First-principles data

crystal  space group  system  lab value  functional  volume [Å³/atom]
AgCuGa2S2Te2  C2, #5  -  -  r²SCAN  24.2
Mn2Co2NiPtAl2  P-4m2, #115  -  -  r²SCAN  12.5
Sm2OSeF2  P63/m  -  -  r²SCAN  17.1
Na4NpO5  I4/m, #87  -  volume = 13.10 Å³/atom (298 K, diffraction)  r²SCAN  12.9
SnCd4Se5  I-4, #82  +1% biaxial strain parallel to (001)  -  PET-MAD-S 1.6 (machine-learned potential)  30.8
Nd2Mo3O12  Pbcn, #60  -  -  r²SCAN  22.9
Ba3Pt4As4  Immm, #71  -  -  r²SCAN  23.9
Ga7AlAs2Sb6  R3m, #160  -  -  GGA-PBEsol  27.2
KIrS2  P3m1, #156  -  -  r²SCAN  21.9
CeU4O10  I4/mmm, #139  -  -  r2SCAN+U  13.6
Bi4AsO4Te  Cmmm, #65  -  -  r²SCAN  19.8
Be35MnSe36  Cm, #8  -  -  r²SCAN  18.1
CSe2 (carbon diselenide)  P4_2/mnm, #136  -  -  SevenNet-0+D3(BJ) (machine-learned potential)  31.2
ZnTaNbO6  P2_12_12, #18  -  -  r²SCAN  11.4
MgTa2O6 (magnesium ditantalate)  R3, #146  -  MgTa2O6 (P42/mnm): volume = 11.38 Å³/atom (diffraction)  r²SCAN  12.1
Al3NAs2  I-4m2, #119  +1.5% biaxial strain parallel to (001)  -  PET-MAD-S 1.6+D3(BJ) (machine-learned potential)  17.9